Calculated properties

Task: estimate the r²SCAN result for the Fe-Co-Pd-Pt compound FeCoPd2Pt2 (Amm2, #38).
Answer: magnetocrystalline anisotropy field from self-consistent r2SCAN calculations 6.0 T, magnetic hardness parameter κ (self-consistent r2SCAN) 1.80, upper bound on the magnetic energy product calculated self-consistently with r²SCAN 170 kJ/m³ and r²SCAN-calculated μ_0M_s 0.92 T

Task: estimate the HSE12 result for the Sc-Ag-Cu-In compound ScAgCuIn (F-43m, #216).
Answer: B0 96 GPa

Q: What does r²SCAN give for the La-Ag-Ga compound LaAgGa (C2/m, #12)?
A: The elastic shear modulus is 30.6 GPa, the modulus of elasticity in tension is 78.8 GPa, the Poisson's ratio ν is 0.29, the calculated density is 7.32 g/cm^3, the modulus of hydrostatic compression is 59.4 GPa and the universal anisotropy index (5G_V/GR + KV/KR − 6) is 0.40.

Task: estimate the r2SCAN+rVV10 result for SrAt2 (strontium astatide) (P-3m1, #164) (at 300 K).
Answer: median velocity of phonons carrying heat along the best-conducting direction 0.82 km s⁻¹ and median lifetime of the phonons responsible for heat conduction along the easiest heat-flow direction 12 ps

Task: estimate the r²SCAN result for zirconium palladium telluride (ZrPd6Te) (P4/mmm, #123).
Answer: principal component of the electric field gradient at the zirconium site 1.20 ×10²¹ V/m², ηQ(Zr) 0.00, magnitude of e²qQ/h at the Zr site 5.11 MHz, highest zero-field quadrupole resonance frequency of the Zr nuclei 1.53 MHz, principal component of the electric field gradient at the tellurium site 5.97 ×10²¹ V/m² and ηQ(Te) 0.00

Task: estimate the PBEsol result for silver vanadium selenide (Ag3VSe4) (Ima2, #46).
Answer: calculated bandgap energy 0.0 eV

Q: What does r2SCAN+U and HSE06 give for manganese zirconium oxide (MnZrO4) (P2/c, #13)?
A: The electronic contribution to the dielectric constant is 6.07, the ionic contribution to the dielectric constant is 15.9, the optical refractive index is 2.46, the refractive index anisotropy (Δn) is 0.228, the sub-gap reflectivity R is 0.178 and the αel is 9.28 Å³ per formula unit.

Task: estimate the r²SCAN result for calcium indium osmium oxide (Ca2InOsO6) (P21/c, #14).
Answer: avg. Bader charge (Ca) 1.60 e, avg. Bader charge (In) 1.98 e, avg. Bader charge (Os) 2.34 e and avg. Bader charge (O) -1.25 e

Q: What does r2SCAN+rVV10 give for K2TcCl6 (potassium hexachlorotechnetate) (Fm-3m, #225)?
A: The ⟨V_Bader⟩(K) is 21.4 Å^3, the ⟨V_Bader⟩(Tc) is 12.2 Å^3 and the ⟨V_Bader⟩(Cl) is 29.0 Å^3.

Q: What does r²SCAN give for Sr2PtSi3 (P6/mmm)?
A: The absorptive part ε2 of the interband dielectric function averaged from 800 to 2500 nm is 22.

Q: What does PET-MAD-S 1.6 (machine-learned potential) give for ZrSn2 (I4/mcm) (remark: doubtful)?
A: The shear modulus (VRH average) is 51.77 GPa, the Young's modulus (Voigt–Reuss–Hill average) is 128.3 GPa, the Poisson's ratio (Voigt–Reuss–Hill average) is 0.239, the longitudinal sound speed in the polycrystalline material is 4.678 km s⁻¹, the polycrystalline transverse sound velocity is 2.738 km s⁻¹ and the ΘD (elastic) is 303.8 K.

Task: estimate the Eliashberg theory (on r2SCAN's linear response, with PBEsol's spin-orbit correction) result for tin telluride (Sn2Te3) (R-3m, #166).
Answer: electronic heat capacity coefficient calculated with r2SCAN, after any correction for spin-orbit interaction 11.40 mJ/(mol K²), anisotropic Eliashberg Tc (r2SCAN, with any spin-orbit correction) 3.0 K, electron-phonon mass enhancement parameter λ 0.83, superconducting critical temperature Tc from the isotropic Eliashberg equations 2.8 K, spread of the SC gap Δ(k) over the FS (r2SCAN, incl. any SOC correction) 36 % and clean-limit λL (r2SCAN, SOC-corrected where applicable) 80 nm

In experiments on PbCrO4 (P21/c), the bulk modulus is 57 GPa (powder, 295 K, X-ray diffraction in a diamond cell).
Task: estimate the r2SCAN+rVV10 result for PbCrO4 (lead chromate) (P21/c, #14).
Answer: B0 58 GPa

Q: What does HISS give for fluorite-type In2Au (+5.4% shear strain between [001] and [110])?
A: The tangential stress is 1.135 GPa.

Q: What does r2SCAN+rVV10 give for a hexagonal GaS (0001)/trigonal InSiTe3 (0001) junction?
A: The work of separation (WoS) is 0.213 J m-2, the closest atomic contact across the interface is 3.70 angstrom and the dipole-induced potential shift at the interface is -0.00940 eV.

Q: What does r²SCAN give for lithium magnesium platinum silicide (Li2MgPt2Si2) (R-3m, #166)?
A: The real permittivity ε′ at 633 nm is -6.6 and the imaginary part of the dielectric constant at a wavelength of 633 nm is 13.

Task: estimate the r²SCAN result for HfZnPN (R-3m).
Answer: magnitude of e²qQ/h at the N site 0.646 MHz and highest zero-field quadrupole resonance frequency of the N nuclei 0.484 MHz

Q: What does Boltzmann equation in r2SCAN+D4 give for HfCl2 (hafnium dichloride) (P63/mmc, #194) (temperature: 300)?
A: The direction-averaged lattice thermal conductivity κL at 300 K from dispersion-corrected r2SCAN is 45.3 W/m-K, the κ_lat along the lowest-conductivity axis (T = 300 K, BTE, r²SCAN) is 0.91 W/m-K, the highest-to-lowest directional ratio of lattice thermal conductivity κl at 300 K obtained by solving the BTE with r2SCAN force constants is 73.80, the r2SCAN Boltzmann-equation mean phonon linewidth relative to frequency at 300 K is 0.36 % and the relative coherence contribution to the lattice thermal conductivity at 300 K (BTE, r2SCAN) is 0.11 %.

Q: What does r²SCAN give for titanium chromium carbide (Ti2Cr2C3) (R-3m, #166)?
A: The magnetization M is 0.0 μ_B/atom.

Task: estimate the r2SCAN + spin-orbit coupling result for hole transport in Rb2H7P3O9 (P-1, #2) (remark: The holes are so heavy that they may hop rather than move in bands, which the calculation assumes).
Answer: (S²σ/τ)_max at T = 300 K 2.9 ×10¹⁰ W/(m K² s) and (S²σ/τ)_max at T = 900 K 2.3 ×10¹⁰ W/(m K² s)

Task: estimate the r2SCAN+rVV10 result for SnO2–SiO2–In2O3 glass (71.9 mol% SnO2, 24 mol% SiO2, 4.2 mol% In2O3) (remark: a learned potential made the glass).
Answer: glass-limit thermal conductivity at 300 K from Cahill's formula 0.89 W/m-K, high-T Cahill-Watson-Pohl minimum thermal conductivity 0.98 W/m-K, longitudinal wave velocity 4.78 km s⁻¹ and transverse elastic wave velocity 2.53 km s⁻¹

Q: What does vdW-DF-cx give for Cu2Ba2AsSbF2 (P4mm, #99)?
A: The calculated bandgap energy is 0.0 eV.

Q: What does r2SCAN+rVV10 with HSE06 band edges give for a Ge-for-As substitution in Ba3Si2As4 (C2/c, #15) (site 8f at 0.25 0.2 0.29, in the growth that favours it most)?
A: The formation energy at the VBM for charge state +1 is 1.01 eV, the formation energy at the VBM for charge state 0 is 1.18 eV and the formation energy at the VBM for charge state -1 is 2.04 eV.

Q: What does r²SCAN give for hafnium zirconium phosphide (HfZr5P6) (C2/m, #12)?
A: The orbital-resolved DOS at EF for Hf 5d (eV⁻¹ per Hf atom) is 0.55, the orbital-resolved DOS at EF for Zr 4d (eV⁻¹ per Zr atom) is 0.74 and the orbital-resolved DOS at EF for P 3p (eV⁻¹ per P atom) is 0.11.